Simulation summary

With GGA-PBEsol, we obtain for TaTiMo [P3m1] a density of states within about 0.2 eV of the Fermi level of 1.126 states/eV per atom, a shear modulus (Hill average) of 62.37 GPa, a Young's modulus (Hill average) of 168.9 GPa, an elastic constant C11 of 269.2 GPa, an elastic constant C12 of 178.6 GPa and an elastic constant C13 of 146.7 GPa.
Calculations on BaIr$_{2}$P$_{2}$ [I4/mmm] with r²SCAN, from the optical spectrum yield a plasma energy of the free electrons of 4.31 eV.
With GGA-PBEsol, we obtain for Cr3Ga [Pm-3n] a volume of 12 Å³ per atom. In the lab, it shows a volume of 12.58 Å³/atom (diffraction).
With HSE06 hybrid DFT, we obtain for ordered W$_{0.5}$Mo$_{0.5}$S$_{2}$ [P-6m2] a complexity factor of the holes in HSE06 of 1, a density-of-states mass of the holes in HSE06 of 0.59 mₑ, a hole mass in HSE06, in the lightest direction of 0.51 mₑ, a hole mass in HSE06, in the heaviest direction of 0.84 mₑ, a least vertical distance from the holes' band to the next, near its edge, in HSE06 of 0.73 eV and an assured complexity factor of the holes in HSE06 of 1.
Calculations on ordered Rb$_{0.5}$K$_{0.5}$Cl [P4/mmm] with GGA-PBE yield a volume of 35 Å³ per atom.
Calculations on AgAl4 [I4/m] with PBE+D2 yield a density of states within about 0.2 eV of the Fermi level of 0.355 states/eV per atom.
With rev-vdW-DF2, we obtain for Sn$_{2}$Re$_{2}$AsS$_{7}$ [Cm] (middle pair) (remark: doubtful: it includes the strain energy of another functional's geometry) an interaction energy of the pair (negative for attraction) of 0.181 eV.
With GGA-PBEsol, we obtain for wurtzite CdTe a lattice constant a of 4.569 Å, a lattice constant c of 7.494 Å, a density of 5.884 g/cm³ and a mean distance to the nearest neighbour of 2.801 Å. Measurements on it find a = 4.57, c = 7.47 Å (hexagonal) and a density of 5.9 g/cm³ (wurtzite, 300 K).